Computed values

| formula | space group | case | method | volume [Å³/atom] | experiment |
|---|---|---|---|---|---|
| cubic BaCl2 | Fm-3m | pressure: 4 GPa | LDA | 27.9 | BaCl2 (Fm-3m) at ambient pressure: volume 32.95 Å³/atom (diffraction) |